Calculated properties

Q: What does r²SCAN+rVV10 give for a Ga (010)/YVO4 (100) stack?
A: The equilibrium interfacial distance d_0 is 1.73 Å.

Task: estimate the r²SCAN+rVV10 with HSE06 band edges result for interstitial Mo in ZnTe in F-43m.
Answer: number of unpaired electrons (q = +3) 3, number of unpaired electrons (q = +2) 2, number of unpaired electrons (q = +1) 1 and number of unpaired electrons (q = 0) 0.00

Task: estimate the DFT-r2SCAN result for TmNi4Cd in F-43m.
Answer: ω_p 3.77 eV, root-mean-square Fermi velocity 3.43 ×10⁵ m/s and product of electrical resistivity ρ and carrier mean free path λ 12.3 ×10⁻¹⁶ Ω m²

Task: estimate the DFT-r2SCAN result for Ca2BN2Br in R-3m.
Answer: calculated direct band gap 3.81 eV

Q: What does DFT-r2SCAN give for Na2AgNpSe4 in P2/m?
A: The Bader volume averaged over Na sites is 9.6 Å^3, the Bader volume averaged over Ag sites is 18.9 Å^3, the Bader volume averaged over Np sites is 20.1 Å^3 and the Bader volume averaged over Se sites is 34.7 Å^3.

Q: What does r²SCAN+rVV10 give for CsLuP2S6 in P-1?
A: The energy above the ground-state hull is 0.0 meV per atom, the atomization energy per atom is 4.21 eV atom⁻¹ and the ρ is 3.53 g cm⁻³.

Task: estimate the r²SCAN+SOC result for the Sc-Ti-Zn-Ga compound ScTiZnGa in F-43m, #216.
Answer: m_L(Ti) with spins along the a direction -0.019 Bohr magnetons

Task: estimate the r²SCAN+U result for O16 P4 Sb1 V3 in Pm, #6.
Answer: Bader volume averaged over V sites 8.5 Å^3, Bader volume averaged over Sb sites 16.1 Å^3, Bader volume averaged over P sites 2.8 Å^3 and Bader volume averaged over O sites 15.1 Å^3

Task: estimate the r²SCAN+U result for the strontium cobalt oxide SrCo6O11 in P6_3/mmc, #194 (at 300 K).
Answer: phonon frequency below which 50% of the heat is carried for a grain size of 100 nm 131 1/cm and phonon frequency below which 90% of the heat is carried for a grain size of 100 nm 354 1/cm

Q: What does LDA+U give for AgMnO2 in P-1?
A: The calculated bandgap is 0.97 eV.
Experimentally, AgMnO2 (C2/m) has a band gap of 1.43 eV (powder, indirect optical transition).

Task: estimate the DFT-r2SCAN result for the Sc-Mg-Ni compound Sc2Mg3Ni2 in Cmmm, #65.
Answer: reflectivity for light of wavelength 450 nm 61 %, reflectivity for light of wavelength 550 nm 64 %, reflectivity for light of wavelength 633 nm 64 % and reflectivity for light of wavelength 650 nm 64 %

Q: What does DFT-HSE06 give for the tantalum molybdenum oxide TaMoO5 in C2/c, #15?
A: The maximum magnitude of the atomic-sphere moment μ(Mo) is 0.52 Bohr magnetons.

Q: What does DFT-r2SCAN give for the Mg-Pd compound Mg5Pd in P4/mmm, #123?
A: The Pd 4d PDOS at E_F (states/eV/Pd atom) is 0.11.

Task: estimate the r²SCAN+rVV10 result for C22H19NOSe in P1, #1.
Answer: N NQCC (absolute value) 2.87 MHz, highest pure quadrupole resonance frequency of nitrogen 2.20 MHz, Se-site V_zz 45.9 ×10²¹ V/m² and EFG asymmetry parameter η at the Se site 0.70

Q: What does HISS+SOC give for the lanthanum palladium silicide LaPdSi2 in Cmcm, #63 (+1.5% biaxial strain in the (001) plane) (remark: doubtful: the k-mesh, or the interpolation on it, may be too coarse)?
A: The DOS near E_F (about ±0.2 eV) is 0.321 states/eV per atom.

Q: What does DFT-r2SCAN give for the (1 1 0) surface of Ti-Nb-Fe compound TiNbFe4 in F-43m, #216 (terminated by half a plane of Fe over TiNbFe2)?
A: The surface energy averaged over both terminations is 2.68 J/m2 and the average tensile surface stress (τ_11 + τ_22)/2 is 1.7 N/m.

Q: What does DFT-HSE06 give for the niobium cobalt silicide NbCo2Si in Fm-3m, #225?
A: The ΔE_f is -0.50 eV atom⁻¹.

Q: What does r²SCAN+rVV10 give for K3 Po1 S2 in P-62m, #189?
A: The Bader volume averaged over K sites is 23.6 Å^3, the Bader volume averaged over Po sites is 57.4 Å^3 and the Bader volume averaged over S sites is 39.4 Å^3.

Q: What does PET-OMat-S (machine-learned potential) give for the Ti-Ru-Ni-Al compound TiRuNiAl in F-43m, #216 (on the lattice of TiFeNiAl)?
A: The lowest zone-center optical phonon frequency (negative if imaginary) is 218.0 1/cm.

Task: estimate the r²SCAN+rVV10 with HSE06 band edges result for the tetragonal V3B2 (100)/cubic NiO (100) interface (remark: this method failed a lab check: a barrier's change between two metals on one substrate).
Answer: Schottky barrier Φ_n 2.70 eV and Schottky barrier Φ_p 1.93 eV

Q: What does DFT-r2SCAN give for the barium tantalum selenide BaTaSe3 in P6_3/mmc, #194?
A: The elastic shear modulus is 10 GPa and the modulus of elasticity in tension is 29 GPa.

Task: estimate the r²SCAN+rVV10 with HSE06 band edges result for the CoSi2 (111)/monolayer ZrSe2 junction (remark: this method failed a lab check: a barrier's change between two contacts, against spectra).
Answer: Schottky barrier Φ_n 0.304 eV and Schottky barrier Φ_p 0.739 eV

Q: What does DFT (LDA) give for neutral Vac_Br in PH4Br (phosphonium bromide) in P4/nmm, #129 (48-atom cell)?
A: The calculated width of the largest electronic gap close to E_F is 3.802 eV and the calculated highest occupied to lowest unoccupied eigenvalue gap is 0.000 eV.

Task: estimate the DFT-r2SCAN result for the titanium indium antimonide Ti5In2Sb in I4/mmm, #139.
Answer: elastic shear modulus 66.6 GPa, modulus of elasticity in tension 168 GPa, Poisson's ratio 0.26, ρ 6.70 g cm⁻³, bulk modulus under hydrostatic loading 117 GPa and universal anisotropy 0.96